Computed values

r2SCAN+U predicts that CaVO$_{3}$ (P$\bar{1}$) has an elastic constant (C24) of -13.6 GPa, an elastic constant (C25) of 27.8 GPa, an elastic constant (C26) of 1.5 GPa, an elastic constant (C34) of -4.2 GPa, an elastic constant (C35) of -2.7 GPa and an elastic constant (C36) of -3.1 GPa. r2SCAN+rVV10 predicts that ordered Hg$_{0.25}$Cd$_{0.75}$Te (I$\bar{4}$2m) has an elastic constant (C11) of 53.2 GPa, an elastic constant (C12) of 37.6 GPa, an elastic constant (C13) of 37.6 GPa, an elastic constant (C33) of 53.3 GPa, an elastic constant (C44) of 19.5 GPa and an elastic constant (C66) of 19.5 GPa. r2SCAN+D3(BJ) gives a two-dimensional (2D) nanosheet of Hf$_{2}$TaSe$_{4}$Te$_{2}$ (C2/m) (1-layer slab) a calculated band gap of 0.00 eV. r²SCAN gives ZrPdZnAl (F$\bar{4}$3m) a mean Bader charge (Zr) of 1.51 e, a mean Bader charge (Pd) of -1.74 e, a mean Bader charge (Zn) of -0.69 e and a mean Bader charge (Al) of 0.92 e. r²SCAN predicts that ordered Rb$_{0.5}$Na$_{0.5}$VO$_{3}$ (C2/c) has a volume of 15.6 Å³/atom. HSE06 + SOC gives holes in MgZnS2 (Pmc21) a Seebeck coefficient at 300 K (doping 1e+18 per cm³) of 604 μV/K, a Seebeck coefficient at 300 K (doping 1e+19 per cm³) of 408 μV/K, a Seebeck coefficient at 300 K (doping 1e+20 per cm³) of 222 μV/K and a Seebeck coefficient at 300 K (doping 1e+21 per cm³) of 90 μV/K. r²SCAN gives TlY(SO4)2 (P-3m1) a mean Bader basin volume (Tl) of 31.0 Å³, a mean Bader basin volume (Y) of 12.5 Å³, a mean Bader basin volume (S) of 3.5 Å³ and a mean Bader basin volume (O) of 17.5 Å³. r2SCAN + SOC gives holes in Rb2Ba3Cu2Sb2S10 (C2/m) (remark: The undoped crystal's own electrons and holes change the coefficient by 10 μV/K or more up to 10¹⁸ per cm³ at 900 K, and the second set's often at heavier doping and lower temperature too. Those values hang on the gap, and on giving electrons and holes the same relaxation time. r2SCAN usually makes a gap too narrow) a Seebeck coefficient at 900 K (doping 1e+18 per cm³) of 727 μV/K, a Seebeck coefficient at 900 K (doping 1e+19 per cm³) of 542 μV/K, a Seebeck coefficient at 900 K (doping 1e+20 per cm³) of 343 μV/K and a Seebeck coefficient at 900 K (doping 1e+21 per cm³) of 143 μV/K. r2SCAN+U predicts that CoMn$_{2}$SiO$_{4}$ (Cm) has a shear modulus of 29.5 GPa, a Young's modulus of 81.0 GPa, a Poisson ratio of 0.37, a density of 4.43 g/cm³, a hydrostatic bulk modulus of 101 GPa and a universal anisotropy index of 1.8. HSE06 gives Cs$_{2}$CdH$_{4}$ (Pnma) a calculated band gap of 4.77 eV. r²SCAN predicts that TaSb (P$\bar{6}$m2) has a net magnetic moment of 0.00 μB/atom. PET-OMat-S (machine-learned potential) predicts that Ni$_{2}$CuSn (P4/mmm) has a volume of 13.3 Å³/atom. As measured, Ni2CuSn (Fm-3m) has a volume of 13.05 Å³/atom (diffraction). r²SCAN gives GeIrS (P2$_{1}$/c) a hole mass (at 3° from the normal to the bc plane) of 0.24 m_e, a hole mass (along b) of 0.73 m_e and a hole mass (at 3° from c) of 0.94 m_e. r²SCAN gives MnNiRhSn (I$\bar{4}$m2) a mean interband ε2 from 800 to 2500 nm of 11. HSE06 predicts that WFe$_{5}$Al$_{4}$ (P4/mmm) (remark: doubtful: it includes the strain energy of another functional's geometry) has a formation energy of -0.03 eV/atom. r²SCAN gives the OsGe$_{32}$Si$_{31}$ (3 1 0) surface (P$\bar{4}$3m) (remark: may be polar) a surface energy of 1.43 J/m2. r2SCAN + SOC gives Ba$_{2}$SrHf$_{2}$O$_{7}$ (I4/mmm) a r2SCAN gap with the coupling of 4.16 eV. r²SCAN gives LiAsTeO$_{6}$ (P$\bar{3}$1c) a formation energy of -1.39 eV/atom. HSE06 + SOC predicts that electron carriers in Ba$_{4}$BiSbO (I4mm) has a Seebeck coefficient at 900 K (doping 1e+18 per cm³) of -385 μV/K, a Seebeck coefficient at 900 K (doping 1e+19 per cm³) of -297 μV/K and a Seebeck coefficient at 900 K (doping 1e+20 per cm³) of -142 μV/K. r²SCAN predicts that CaIrB (P$\bar{6}$m2) has an electrons per atom (filled shells, Ir 5d) of 8.1, a band centre from the Fermi level (filled shells, Ir 5d) of -3.51 eV, an electrons per atom (filled shells, B 2p) of 2.6 and a band centre from the Fermi level (filled shells, B 2p) of -4.11 eV. r²SCAN predicts that La2MnFeSi4 (Amm2) has an elastic constant (C44) of 78.7 GPa, an elastic constant (C55) of 75.1 GPa and an elastic constant (C66) of 68.1 GPa. r²SCAN predicts that Hf$_{3}$Zr$_{3}$CoGa$_{2}$ (P$\bar{6}$2m) has a mean spins with what they induce (Co) of 0.99 μB. r²SCAN predicts that BaLa$_{2}$Se$_{4}$ (I$\bar{4}$2d) has a powder d of 6.25 pm/V, a largest d with pump and harmonic polarised alike of 8.54 pm/V and a Miller ratio of 0.023 pm/V. GGA-PBEsol predicts that the AgCu$_{3}$ (11$\bar{2}$0) surface (R$\bar{3}$m) (thickness t = 5.3 Å) has a surface energy of 1.50 J/m2. LDA predicts that Ge$_{3}$Sn$_{3}$S$_{4}$Se$_{2}$ (P3m1) has a volume of 21.8 Å³/atom. r²SCAN gives La$_{2}$Pd$_{4}$InAs$_{3}$ (P$\bar{4}$m2) a formation energy of -0.97 eV/atom. r²SCAN gives Mg$_{8}$Ir$_{2}$In (C2/m) a states at the Fermi level of 0.31 per eV per atom. r²SCAN predicts that SrPtSn$_{2}$ (P2$_{1}$/m) has a volume of 26.3 Å³/atom. r2SCAN+rVV10 predicts that C$_{32}$H$_{28}$CuN$_{4}$O$_{8}$ (P$\bar{1}$) has a mean electron effective mass of 4.80 m_e. HSE06 gives Ba$_{3}$OS$_{2}$ (P$\bar{3}$m1) (ordering with P3m1 symmetry, 17% of pairs unlike) an energy relative to the P-3m1 order with 33% unlike pairs of -1.091 meV/atom. r²SCAN gives the interface between crystalline IrNi and a-HfSiO$_{4}$, with 7 interfacial O atoms per nm² (remark: a learned potential made the glass; this method failed its lab check) an effective work function of 6.096 eV. HSE06 gives GST (Ge$_{2}$Sb$_{2}$Te$_{5}$) (Cm) a calculated band gap of 0.00 eV. In the lab, Ge2Sb2Te5 (amorphous) shows an optical gap of 0.7 eV (Tauc gap, r = 2, approximate, Tauc plot).